Within r2SCAN+U, tetragonal BaTi8O16 [I-4, #82] is found to have an elastic constant (C11) of 194 GPa, an elastic constant (C12) of 121 GPa, an elastic constant (C13) of 84.3 GPa, an elastic constant (C33) of 301 GPa, an elastic constant (C44) of 73.6 GPa and an elastic constant (C66) of 15.4 GPa.
Within HSE, CuAlTe2 [I-42d] is found to have a theoretical smallest direct gap of 2.211 eV. In the lab, it shows a band gap of 2.06 eV.